formula	symmetry	case	functional	remark	result	lab value
CsTaCl6	F-43m	-	SCAN	doubtful	directionally averaged hole effective mass (harmonic mean) 2.169 m0	-
orthorhombic Pd₃S(001)/cubic Bi₂Sn₂O₇(110) interface	-	-	r2SCAN+rVV10 with HSE06 band edges	this method failed a lab check: a barrier's change between two metals on one substrate	p-type barrier height 2.47 eV	-
AcCm₃(PO₄)₄	Cm	-	r2SCAN meta-GGA	-	E_hull 38 meV per atom; cohesive energy Ec 6.24 eV atom⁻¹; ρ_calc 6.95 g/cc; total magnetic moment 7 μB per formula unit; DFT+SOC formation energy -3.149 eV atom⁻¹	-
CdSnP₁₄	Pnma	-	HSE06 hybrid DFT	-	theoretical band gap 2.02 eV	-
La3Pt2Sn4	C2/m	-	r2SCAN meta-GGA	-	average Bader volume of La 23.8 Å³; average Bader volume of Pt 29.7 Å³; average Bader volume of Sn 29.0 Å³	-
Ba₃CaSn₂O₉	P-3m1	-	r2SCAN meta-GGA	-	Curie temperature 210 K; magnetic ordering temperature in the mean-field approximation 326 K; Curie–Weiss temperature 326 K; bandwidth of the spin-wave dispersion 836 meV	-
Sc₆Bi₃Sb₂Te	C2/m	-	r2SCAN+rVV10	-	number of electrons in occupied 5p states per Te atom 4.7; Te 5p-band center vs. EF (occupied states) -4.30 eV	-
Ta₂Mo₃	R-3m	-	r2SCAN meta-GGA	-	cell volume per atom 16.5 Å3/atom	-
monoclinic K₂TeCl₆	-	conduction electrons	r2SCAN with spin–orbit coupling	-	maximum S²σ/τ at 300 K 6.1 ×10¹⁰ W/(m K² s); maximum S²σ/τ at 600 K 8.7 ×10¹⁰ W/(m K² s); maximum S²σ/τ at 900 K 8.2 ×10¹⁰ W/(m K² s)	-
PtTh₄Te₄	C2/m	-	r2SCAN meta-GGA	-	formation energy -1.38 eV atom⁻¹	-
PbIBr	Pnma	Pbᵢ	r2SCAN+rVV10 with HSE06 band edges	further charges may be stable	ε(+4/+3) − Ev 0.10 eV; Ec − ε(+4/+3) 3.16 eV; ε(+3/+2) − Ev 0.15 eV; Ec − ε(+3/+2) 3.11 eV; ε(+2/0) − Ev 2.20 eV; Ec − ε(+2/0) 1.06 eV	-
LiBO2	C2/c	-	rVV10	-	min. optical phonon freq. at Γ (imag. as negative) 143.6 cm^-1	-
P-3m1 La2O3(0001) on I-42d ZnCN2(110)	-	-	r2SCAN+rVV10	-	interface separation energy 0.796 J m-2; minimum interfacial distance 1.95 Å; interface dipole -0.734 eV	-
BiCu₂AlSe₄	I-42m	-	HSE06 with spin–orbit coupling	-	Seebeck coefficient S of the undoped material at 300 K 234 μV K⁻¹; Seebeck coefficient S of the undoped material at 600 K 138 μV K⁻¹; Seebeck coefficient S of the undoped material at 900 K 95 μV K⁻¹	-
Ba₂Cu₃O₅	Immm	-	r2SCAN+rVV10	-	density of states N(E) averaged over approximately EF ± 0.2 eV 0.290 states/eV per atom	-
Li2TiV2O6	C2/m	-	r2SCANh	-	magnetic moment 0.00 μB per atom	-
La₂Hf₂O₅Te₂	I4/mmm	-	r2SCAN+rVV10	-	vibrational free energy at 50 K 46 meV per atom; vibrational free energy at 100 K 43 meV per atom; vibrational free energy at 200 K 27 meV per atom; vibrational free energy at 298 K 2 meV per atom; vibrational free energy at 600 K -114 meV per atom; vibrational free energy at 1000 K -326 meV per atom	-
Cs3Ba2USe6	C2/m	-	r2SCAN+rVV10	-	formation energy -1.82 eV atom⁻¹	-
α-PbO2-type SnO2	Pbcn	-	QSGW	-	Eg^dir (QSGW) 4.79 eV	SnO2 (Pbcn): band gap = 3.74 eV (film, optical transmission)
Ac₄B₄Br₅	C2/m	-	r2SCAN+rVV10	-	theoretical band gap 0.00 eV	-
W2RuAl3	P63/mmc	-	HSE06 hybrid DFT	-	density of states N(E) averaged over approximately EF ± 0.4 eV 0.366 states/eV per atom	-
Tl₃BSe₃	P2₁/m	-	r2SCAN with spin–orbit coupling	The undoped crystal's own electrons and holes change the coefficient by 10 μV/K or more up to 10¹⁸ per cm³ at 900 K, and the second set's often at heavier doping and lower temperature too. Those values hang on the gap, and on giving electrons and holes the same relaxation time. r2SCAN usually makes a gap too narrow. HSE06 gives these bands a gap of 1.10 eV	thermoelectric power of the undoped crystal at 600 K with density-of-states scattering 76 μV K⁻¹; thermoelectric power of the undoped crystal at 900 K with density-of-states scattering -12 μV K⁻¹	-
Ba(NO3)Cl	Pnma	Cl on O's site, site 8d at 0.07 0.55 0.35, in equilibrium with the phases into which the crystal would decompose	r2SCAN with HSE06 band edges	further charges may be stable	ΔEf(q = +1) with the Fermi energy at the VBM 1.26 eV; ΔEf(q = 0) with the Fermi energy at the VBM 3.07 eV; ΔEf(q = -1) with the Fermi energy at the VBM 5.67 eV	-
CsOsF₆	R-3m	-	WC	-	magnetic moment 0.38 μB per atom	-
RaNi₃V₂O₈(OH)₂	R-3m	-	r2SCAN+U	-	Ni-site μ_spin magnitude (incl. SOC) 1.67 μ_B	-
P63/mmc V2GaC(0001) on P21/c La2Si2O7(001)	-	-	r2SCAN+rVV10	-	minimum interfacial distance 1.94 Å; interface dipole 0.931 eV	-
CuScS2	P3m1	(10-12) surface, ending in S over Cu, from the bulk band edges	HSE06 hybrid DFT	-	surface electron affinity (EA) 3.67 eV	-
Nb₁₂InSb₃	Pmmm	-	r2SCAN meta-GGA	-	elastic shear modulus 63.5 GPa; modulus of elasticity 170 GPa; Poisson's ratio ν 0.34; ρ_calc 8.95 g/cc; bulk modulus 175 GPa; universal elastic anisotropy (AU) 0.35	-
Ba₂Pd₄ZnSb₃	P-4m2	-	r2SCAN meta-GGA	-	EFG Vzz (Ba) 1.76 ×10²¹ V/m²; electric field gradient asymmetry η at the barium nucleus 0.67; abs(CQ) for Ba 10.0 MHz; highest NQR transition frequency for Ba 5.38 MHz; EFG Vzz (Zn) 4.30 ×10²¹ V/m²; electric field gradient asymmetry η at the zinc nucleus 0.00	-
Tl4S3	P21/c	-	r2SCAN+rVV10 shifted to the HSE06 gap	-	static refractive index n(0) 3.18; high-frequency dielectric constant 10.1; index of refraction n for 589 nm light 3.77; static electronic birefringence 0.194; optical anisotropy Δn (589 nm) 0.333; photon energy hν at the 1 per micron onset of direct absorption 1.42 eV	-
Tl₂PbCu(NO₂)₆	Fmmm	-	r2SCAN+U	-	abs(CQ) for Cu 81.6 MHz; highest NQR transition frequency for Cu 41.0 MHz	-
Ni₂ZnSn	Fm-3m	-	r2SCAN meta-GGA	-	reflectance dip wavelength 640 nm; R at the reflectance dip 35 %	-